Simulation summary

With DFT-PBEsol, we obtain for Lu₃CuO₆ in P1̄, #2 (+3% uniaxial strain along [010]) an electron band mass of 1.89 m₀.
With r2SCAN+rVV10, we obtain for Y5PtSb2 in Pnma a formation energy from the elements of -1.1 eV atom⁻¹.
Calculations on Ag on Mg's site in AgMgVO4 in Pnma with r2SCAN with HSE06 band edges yield an unpaired electron number in the q = 0 state of 1 and an unpaired electron number in the q = -1 state of 0.00.
Calculations on C(O) in LiCuO in I4/mmm, #139 with r2SCAN with HSE06 band edges yield a transition level ε(0/−1) measured from the VBM of 1.28 eV and a transition level ε(0/−1) measured down from the CBM of 1.01 eV.
Calculations on BaNiRh2 in R3m with DFT (r2SCAN) yield a resistivity × MFP, worst axis of 355 ×10⁻¹⁶ Ω m².
Calculations on SrTiIr in P4/nmm with DFT (r2SCAN) (remark: metallic, and in good metals electrons carry most of the heat) yield an electronic thermal conductivity κe at room temperature estimated using the Wiedemann-Franz law of 8.1 W/(m K), a bulk/shear modulus ratio of 2.84, a longitudinal speed of sound of 2.54 km s⁻¹, a transverse wave speed cT of 1.24 km s⁻¹, a mean sound velocity vm of 1.39 km s⁻¹, a T_Debye of 140 K and a minimum phonon thermal conductivity of 0.32 W/(m K).
Calculations on Zr4RhCu3 in R-3m with DFT (r2SCAN) yield a reflectivity at 450 nm of 41 %, a reflectivity at 550 nm of 51 %, a reflectivity at 633 nm of 58 % and a reflectivity at 650 nm of 59 %.
Calculations on Ca2AgIn in P4/mmm with PET-OMat-S (machine-learned potential) yield a lowest zone-center optical phonon frequency (negative if imaginary) of 69.43 cm⁻¹.
Calculations on Ra₂PtH₆ in Cmce, #64 with DFT (r2SCAN) yield a m*h,∥c of 0.50 m₀, a m*h,b of 0.51 m₀ and an a-axis hole mass mh,a of 30 m₀.
Calculations on CuAlS2 in R3m with PET-MAD-S 1.6 (machine-learned potential) yield a mean atomic volume of 16 Å3/atom. As measured, CuAlS2 (I-42d) has a volume of 18.57 Å³/atom (diffraction).
Calculations on F on O's site next to N on O's site in rutile SnO2 in P42/mnm with PBE0 (remark: F_O–N_O(+6) can rearrange into a lower defect; F_O–N_O(+6) may not be converged; the host may rearrange around F_O–N_O(+6); N_O(+5) can rearrange into a lower defect; N_O(+5) may not be converged; the host may rearrange around N_O(+5)) yield a binding energy for (F(O)–N(O))⁺⁶ formed from F(O)⁺¹ + N(O)⁺⁵ (energy cost of separating the pair) of -1.12 eV.
With r2SCAN+rVV10, we obtain for K4CdAs2 in R-3m (at 300 K) a third-order force as a percentage of the second-order force for classical thermal displacements of 27, a percentage of the inverse lifetime of heat-carrying phonons due to four-phonon collisions of 10 and an off-diagonal contribution to lattice thermal conductivity in percent of 9.
Calculations on amorphous Sn-Zn-O (cation ratio Sn:Zn = 56:44) with r2SCAN+rVV10 (remark: a learned potential made the glass) yield a k_min(300 K) in the Cahill-Pohl model of 0.99 W/(m K), a Cahill–Pohl κ_min in the high-temperature limit of 1.1 W/(m K), a longitudinal speed of sound of 5.36 km s⁻¹ and a shear wave velocity of 2.72 km s⁻¹.
With DFT (LDA), we obtain for NbNi₂ in Cmcm, #63 a D(E) averaged from about 0.2 eV below to about 0.2 eV above EF of 0.745 states/eV per atom.
With DFT (r2SCAN), we obtain for Pb4GeSTe4 in I4mm a formation energy from the elements of -0.4 eV atom⁻¹.
With DFT (r2SCAN), we obtain for AlTa₃O₆ in P6₃22, #182 (temperature: 300) a largest principal value of the r2SCAN BTE lattice thermal conductivity tensor at room temperature of 34.65 W/(m K), an isotopically pure average lattice thermal conductivity at room temperature (r2SCAN, BTE) of 27.11 W/(m K), a 4ph scattering rate Γ_4ph normalised by the total rate for heat-carrying modes at room temperature (BTE with r2SCAN force constants) of 1.7 %, a phonon mean-free-path at a normalised accumulated thermal conductivity of 0.5 at room temperature (Peierls–Boltzmann equation, r²SCAN) of 61.5 nm, a lattice thermal conductivity κa at room temperature from r2SCAN BTE calculations of 34.65 W/(m K) and a κ_lat,b (300 K, BTE, r2SCAN) of 34.65 W/(m K).
Calculations on Zr₄InC₂As in P6̄m2, #187 with DFT (r2SCAN) yield a CIELAB lightness L* of 73, a colour parameter a* of 2, a CIE b* of 5 and a metric chroma C*ab of 5.
Calculations on BiCdO₂Cl in P2₁/m, #11 (at 300 K) with r2SCAN+rVV10 yield a median mean free path (MFP) of heat-conducting phonons of 16 nm, a median vg of heat-carrying phonons of 1.8 km s⁻¹ and a thermal-conductivity-weighted median phonon lifetime of 8.8 ps.
With DFT (r2SCAN), we obtain for cubic Laves phase GdNi₂ a formation energy of the most stable exchange antisite pair of 2.52 eV.
Calculations on Zn₂Hg₂Se₂STe in Pm, #6 with PET-OMat-S (machine-learned potential) yield a speed of sound (shear waves, polycrystal) of 1.655 km s⁻¹ and a θD from elastic constants of 183.1 K.
With r2SCAN+rVV10, we obtain for C12H14O2S in P-1 a first-neighbor distance r(C–H) of 1.08 Å, a NN C–C separation of 1.37 Å, a first-neighbor distance r(C–O) of 1.37 Å and a first-neighbor distance r(O–S) of 1.50 Å.
With DFT-PBEsol, we obtain for W3Te4 in P63/m a lowest zone-center optical phonon frequency (negative if imaginary) of 52.94 cm⁻¹.
Calculations on NaLa(CO₃)₂ in Pmc2₁, #26 (at 300 K) with DFT (r2SCAN) yield a median vg of heat-carrying phonons of 2.6 km s⁻¹.
Calculations on Cu(Mg) in Bi₂MgO₅ in Pbca, #61 with the study of a defect in HSE06 (with r2SCAN's lattice and size correction) yield a HSE06 donor ionization energy of 1.58 eV and an ionisation energy of the defect's deepest level with respect to the nearer band edge (HSE06) of 0.21 eV.
With r2SCAN+rVV10, we obtain for C8H8CuN6O4 in P21/c a net magnetic moment of the monolayer of 1 μB per formula unit, a vertical distance between the top and bottom atoms of a layer of 11.43 Å, a stacking period per layer in the parent crystal of 11.14 Å and a shortest interatomic distance between layers of 2.51 Å.
Calculations on a (0001) slab of hexagonal WSi₂ with r2SCAN+rVV10 yield an E_surf of 2.3 J m-2.
Calculations on the (10-10) surface of Ti5Ga4 in P63/mcm (ending in TiGa2 over Ti) with DFT (r2SCAN) yield a work function of 4.7 eV.
With hybrid DFT (HSE06), we obtain for C(O) in bixbyite In₂O₃ in Ia3̄, #206 (remark: C_O(+6) may not be converged; the host may rearrange around C_O(+4)) a transition level ε(+6/+4) measured from the VBM of 1.34 eV and a transition level ε(+6/+4) measured down from the CBM of 1.26 eV.
Calculations on Ba₂Ir₂As₂N in P1̄, #2 with DFT (r2SCAN) yield a calculated band gap including spin-orbit coupling of 0.00 eV.
Calculations on rock-salt BaSe in Fm-3m with optB86b-vdW yield an effective isotropic shear modulus μ of 22.6 GPa, a polycrystalline elastic modulus E of 56.9 GPa, an isotropic Poisson's ratio of 0.261, a stiffness matrix element C11 of 93.9 GPa, a stiffness matrix element C12 of 12.6 GPa and a stiffness matrix element C13 of 12.6 GPa.
With DFT (r2SCAN), we obtain for BaSr(SO₃)₂ in C2/c, #15 a shear modulus of 22.2 GPa, a tensile modulus of 57.8 GPa, a Poisson's ratio ν of 0.30, a density ρ of 4.02 g/cc, an incompressibility K of 45.0 GPa and a universal anisotropy index A^U of 1.3.
With r2SCAN+rVV10, we obtain for AgNpI₆ in C2/m, #12 an average Bader volume of Ag of 20.1 Å³, an average Bader volume of Np of 21.0 Å³ and an average Bader volume of I of 45.7 Å³.